First-principles data

Within r2SCAN+SOC, orthorhombic ScAgBaSe2S (Cmcm) is found to have a undoped Seebeck coefficient (a, 900 K) of -131 μV/K, a undoped Seebeck coefficient (b, 600 K) of 162 μV/K, a undoped Seebeck coefficient (b, 900 K) of 198 μV/K, a undoped Seebeck coefficient (c, 600 K) of 423 μV/K and a undoped Seebeck coefficient (c, 900 K) of 408 μV/K.
monoclinic Ru2OBr8 (C2/m) was studied in r2SCAN+rVV10 shifted to the HSE06 gap, where its refractive index at long wavelengths equals 3.43, its electronic permittivity equals 11.7, its birefringence at long wavelengths equals 2.465, its birefringence at 589 nm equals 1.638 and its onset of direct absorption at 1 per μm equals 1.00 eV.
Within r2SCAN with HSE06 band edges, a substitutional gallium impurity at the germanium site in KTP-type potassium germanyl phosphate (site 4a at 0.13 0.5 0.56) is found to have a zero phonon line (electron capture at charge 0) of 4.14 eV, a relaxation energy (electron capture at charge 0) of 1.07 eV, a mean phonon energy (electron capture at charge 0) of 74 meV, a lower bound on the Huang Rhys factor (electron capture at charge 0) of 14.4, a classical barrier to nonradiative capture (electron capture at charge 0) of 2.20 eV and an emission peak if radiative (electron capture at charge 0) of 3.07 eV.
A substitutional calcium impurity at the silicon site in 3C-silicon carbide was studied in r2SCAN with HSE06 band edges, where its zero phonon line (electron capture at charge +1) equals 1.28 eV, its relaxation energy (electron capture at charge +1) equals 0.41 eV, its mean phonon energy (electron capture at charge +1) equals 51 meV, its lower bound on the Huang Rhys factor (electron capture at charge +1) equals 8.1, its classical barrier to nonradiative capture (electron capture at charge +1) equals 0.45 eV and its emission peak if radiative (electron capture at charge +1) equals 0.86 eV.
PrIr3B2 (P6/mmm) was studied in r²SCAN, where its volume equals 14 Å³ per atom. When it is measured, the volume is 13.60 Å³/atom (diffraction).
Within WC, tetragonal ordered Sc0.5Al0.5N (P-4m2) (+2% biaxial strain in the (001) plane) is found to have a volume of 13 Å³ per atom.
Within r2SCAN+U, orthorhombic CoZnO2 (Pmn21) is found to have a formation energy of -1.5 eV per atom.
rhombohedral sodium lutetium sulfide (R-3m) was studied in HSE06, where its calculated least direct gap equals 4.35 eV, its density equals 4.98 g/cm³ and its energy above competing phases equals -166 meV/atom.
trigonal Cu3MgS3Te (P3m1) was studied in GGA-PBEsol, where its density of states within about 0.4 eV of the Fermi level equals 0.632 states/eV per atom.
Within r2SCAN+rVV10, triclinic C22H28CuN2O10 (P-1) is found to have a mean Bader basin volume (N) of 11.1 Å³, a mean Bader basin volume (H) of 6.2 Å³, a mean Bader basin volume (Cu) of 9.2 Å³, a mean Bader basin volume (C) of 8.7 Å³ and a mean Bader basin volume (O) of 15.4 Å³.
A sulfur self-interstitial in 3R-molybdenum sulfide selenide (in the growth that favours it most) was studied in r2SCAN+rVV10 with HSE06 band edges, where its formation energy with Fermi level at valence band top (charge +1) equals 3.62 eV, its formation energy with Fermi level at valence band top (charge 0) equals 3.40 eV and its formation energy with Fermi level at valence band top (charge -2) equals 6.83 eV.
Within r2SCAN+rVV10, triclinic C14H6CrO6S (P-1) is found to have a nearest neighbours (H–C) of 1.08 Å, a nearest neighbours (C–O) of 1.15 Å, a nearest neighbours (C–C) of 1.36 Å, a nearest neighbours (C–S) of 1.67 Å and a nearest neighbours (Cr–C) of 1.83 Å.
PbO (Aem2) was studied in r2SCAN+rVV10, where its gap slope with pressure equals -67.7 meV/GPa, its calculated gap slope with log volume equals 1.88 eV, its calculated least direct gap slope with log volume equals 2.81 eV and its hydrostatic bulk modulus equals 27.8 GPa. Experimentally, PbO (phase not stated) has a bulk modulus of 23.1 GPa.
orthorhombic AuHf2C (Cmcm) was studied in r²SCAN, where its reflectance (450 nm) equals 43 %, its reflectance (550 nm) equals 49 %, its reflectance (633 nm) equals 45 % and its reflectance (650 nm) equals 45 %.
Within r²SCAN, CuNi2Se4 (Cmmm) is found to have a states at the Fermi level of 0.37 per eV per atom.
Within HISS+SOC, CaAl2Te4 (P4/nbm) is found to have a calculated band gap of 2.1 eV.